* Y₂ZnSnN₄ (space group Pm, No. 6): MACE-MPA-0+D3(BJ) (machine-learned potential) bulk modulus B_0 84 GPa
* Ba2Sc2O5 (space group Pbam): DFT (r2SCAN) bulk modulus B_0 108 GPa
* buetschliite (K₂Ca(CO₃)₂): RPBE bulk modulus B_0 28 GPa; vs expt.: bulk modulus 46.9 GPa (single crystal, 295 K, single-crystal and powder synchrotron XRD in a diamond anvil cell)
* Cu₂Mn(AsO₄)₂ (space group P-1, No. 2): r2SCAN+U bulk modulus B_0 100 GPa
* MgTi3O6 (space group R-3): SevenNet-l3i5 (machine-learned potential) bulk modulus B_0 125 GPa
* Ca2PtAu3Ga4 (space group P-4m2): DFT (r2SCAN) bulk modulus B_0 90 GPa
* Cu₃Ag (space group C2/m, No. 12): DFT (r2SCAN) bulk modulus B_0 142 GPa
* Sr₆YAl(BO₃)₆ (space group R-3, No. 148): DFT (r2SCAN) bulk modulus B_0 93 GPa
* Sc₆Ga₂O (space group Fm-3m, No. 225): DFT (r2SCAN) bulk modulus B_0 86 GPa
* La₄Sn₂Bi (space group I-42d, No. 122): DFT (r2SCAN) bulk modulus B_0 50 GPa
* Bi2TeSe5 (space group P21/m): r2SCAN+D4 bulk modulus B_0 16 GPa
* La₄BiSbS₂ (space group P2/m, No. 10): r2SCAN+rVV10 bulk modulus B_0 68 GPa